crystal & symmetry & system & method & remark & result & lab value \\
\hline
cubic TiS2 & Fd-3m & - & PET-OMAD-S (machine-learned potential) & - & volume 18.5 Å³/atom & TiS2 (C2/m): volume 39.12 Å³/atom (diffraction) \\
W(110) on top of MgO(110) & - & - & r²SCAN+rVV10 & this method failed a lab check: a work of adhesion's change between two substrates & work of separation 2.06 J/m²; work of adhesion (at most twice the metal's surface energy) 2.06 J/m²; contact angle 118 degrees & - \\
orthorhombic calcium borohydride borate & No. 36 & - & r2SCAN meta-GGA & - & vibrational free energy (50 K) 173 meV/atom; vibrational free energy (100 K) 172 meV/atom; vibrational free energy (200 K) 166 meV/atom; vibrational free energy (298 K) 156 meV/atom; vibrational free energy (600 K) 102 meV/atom; vibrational free energy (1000 K) -11 meV/atom & - \\
monoclinic InGa$_{2}$Te$_{2}$Se & No. 8 & -1.5% biaxial strain in the (001) plane & rVV10 & - & calculated smallest direct gap 0.581 eV & - \\